Computed values

DFT-PBEsol run on HfTi2V2N5 in Immm finished: V/N = 9.5 A^3/atom
rigid-ion Morse (force field) run on m-ZrO2, at 12 GPa finished: V/N = 11.1 A^3/atom; vs experiment: ZrO2 (P21/c) at ambient pressure: volume 11.74 Å³/atom (diffraction)